Simulation summary

## Br6Ca2KNa (R3, rhombohedral)
r2SCAN+rVV10 shifted to the HSE06 gap results
energy at which direct absorption first reaches 1 per micrometre: 5.88 eV
calculated absorption onset relative to the band gap: 0.06 eV
energy at which direct absorption first reaches 10 per micrometre: 6.50 eV
direct absorption coefficient at 589 nm: 0.00 per μm
theoretical maximum power conversion efficiency of a 0.5 μm thick solar cell from direct absorption: 0.0 %

## BaMg3La2 (P4/mmm)
PET-OMat-S (machine-learned potential) results
average volume per atom: 34.3 Å^3/atom

## FeCoRh4Ga2 (P4/mmm)
DFT-r2SCAN results
shortest Fe–Rh distance: 2.58 Å
shortest Rh–Ga distance: 2.58 Å
shortest Co–Rh distance: 2.59 Å

## BaO3Sm2 (P-3m1, trigonal)
MACE-MPA-0 (machine-learned potential) results
bulk modulus B: 104 GPa

## AuIn2Mg5 (Pbam, orthorhombic)
DFT-r2SCAN results
maximum ρλ over the transport axes: 15.2 ×10⁻¹⁶ Ω m²

## Au3NbS3Te (R3m, rhombohedral)
DFT (LDA) results
E_f: -0.29 eV atom⁻¹

## MnO6Pb2W (Pnma, orthorhombic)
r2SCAN+U results
m*_DOS (electrons): 4.4 m_e
effective density of states at the conduction band edge at room temperature: 2.3e+20 per cm³
separation between the lowest conduction band and the next one of the same spin: 0.03 eV
valence-band hole effective mass: 6.8 m_e
m_h* (DOS): 10 m_e
valence-band effective DOS at room temperature: 8.1e+20 per cm³

## rutile-type CoF2
DFT-r2SCAN results
C33: 216 GPa
C44: 37.3 GPa
C66: 92.8 GPa

## hexagonal lead iodide (0001) [4H polytype]/indium monoselenide (0001) (P6_3/mmc)
r2SCAN+rVV10 results
work of separation W_sep: 0.167 J/m2
minimum atom–atom distance between film and substrate: 3.74 Å
interface dipole Δ: -0.0614 eV

## BeO (Pnma)
DD-r2SCANH results
lowest direct band-to-band transition energy minus band gap in DD-r2SCANH: 0.06 eV

## PbTe2Zn (R3m, rhombohedral), +2% biaxial strain in (0001), no Poisson relaxation
rSCAN results
calculated minimum direct energy gap: 0.903 eV

## Ca3Mg4Pt4 (Immm, orthorhombic)
DFT-r2SCAN results
width of the energy range where the principal components of Re ε differ in sign: 0.00 eV
avg. Im ε_inter for λ from 800 to 2500 nm: 37

## Ca2O4Zr (Pbam, orthorhombic), holes
HSE06 + SOC results
absolute Seebeck coefficient S(T = 900 K) at doping level N = 1e+18 cm⁻³: 824 uV/K
absolute Seebeck coefficient S(T = 900 K) at doping level N = 1e+19 cm⁻³: 626 uV/K
absolute Seebeck coefficient S(T = 900 K) at doping level N = 1e+20 cm⁻³: 428 uV/K
absolute Seebeck coefficient S(T = 900 K) at doping level N = 1e+21 cm⁻³: 233 uV/K

## BiIn2S4 (P4/nnc, tetragonal), neutral V_S center, under sulfur-rich conditions
r2SCAN+rVV10 results
defect formation enthalpy ΔH_f: 2.24 eV

## alpha-O7V2Zn2, pressure: 4.5 GPa
vdW-DF-cx results
effective mass of electrons: 1.37 m_e

## AcGaN (R-3m, rhombohedral)
r2SCAN+rVV10 results
average volume per atom: 20.9 Å^3/atom

## Bi2O6SrZr (R3, rhombohedral)
DFT-r2SCAN results
band-gap shift per unit pressure: -7.0 meV/GPa
calculated band gap volume deformation potential: 0.39 eV
calculated V(∂E_g^dir/∂V): 1.16 eV
K: 56.1 GPa

## Ge4NiPt3Ti4 (P-43m, cubic)
MS0 results
mixing enthalpy with respect to F-43m TiPtGe and F-43m TiNiGe: 15.25 meV/atom

## TiMnFePt (Pmmm), +2.4% uniaxial strain along [001], other dimensions held
AM05 results
net magnetic moment μ: 1.15 μB per atom

## B2 PdCu (Pm-3m)
DFT-PBEsol results
bulk modulus B: 186 GPa

## Sn4SrTe5 (Immm, orthorhombic)
r2SCAN+rVV10 results
remark: has imaginary modes; without LO-TO splitting
top zone-centre optical mode: 167 1/cm

## FeGaNiV (F-43m, cubic)
r2SCAN + SOC results
MAE/V: -0.49 MJ/m³
magnetic anisotropy ΔE: -0.15 meV per magnetic atom

## FePt3Sc4 (P4/mmm, tetragonal)
DFT-r2SCAN results
real permittivity ε′ at 633 nm: -6.7
imaginary part of the dielectric function at 633 nm: 12

## Sb2U (P4/nmm, tetragonal)
rMS-RPBEl results
net magnetic moment μ: 0.00 μB per atom

## CuFeSi2Y (I-4m2, tetragonal)
DFT-r2SCAN results
net magnetic moment μ: 0.00 μB per atom

## C5H11F4N2P (P-1, triclinic)
r2SCAN+rVV10 results
average volume per atom: 8.2 Å^3/atom
experiment: volume = 8.93 Å³/atom (173 K, diffraction)

## TaRuPtCu (F-43m)
DFT-r2SCAN results
Fermi-level DOS projected onto Ta 5d orbitals (per eV per Ta atom): 0.13
Fermi-level DOS projected onto Ru 4d orbitals (per eV per Ru atom): 0.20
Fermi-level DOS projected onto Pt 5d orbitals (per eV per Pt atom): 0.082
Fermi-level DOS projected onto Cu 3d orbitals (per eV per Cu atom): 0.027

## BiK2Na (P6_3/mmc, hexagonal), -3% biaxial strain in (0001), no Poisson relaxation
DFT-HSE06 results
calculated minimum direct energy gap: 0.446 eV
energy relative to the unstrained structure: 9.230 meV/atom
average of the two in-plane principal stresses (tension taken as positive): -1.331 GPa

## YGaO3/sodium tantalate heterojunction, (001) orientation, at the in-plane lattice constant of SrTiO3
a dielectric-dependent hybrid + SOC results
valence-band offset (YGaO3 minus NaTaO3): 0.211 eV
calculated band gap of YGaO3: 5.972 eV
calculated band gap of NaTaO3: 4.452 eV

## monoclinic Li2MnO3
r2SCAN+U results
rms atomic displacement of lithium per Cartesian direction at 298 K: 0.109 Å
rms atomic displacement of manganese per Cartesian direction at 298 K: 0.053 Å
rms atomic displacement of oxygen per Cartesian direction at 298 K: 0.067 Å

## Cd2Cl6Ru (C2/m, monoclinic), (001) surface
r2SCAN+rVV10 results
surface ionization potential (IP): 5.77 eV

## 3C-CSi (F-43m, cubic), N_i diffusion, q=0, unpaired electrons: 1
DFT-r2SCAN results
E_m (3D): 2.18 eV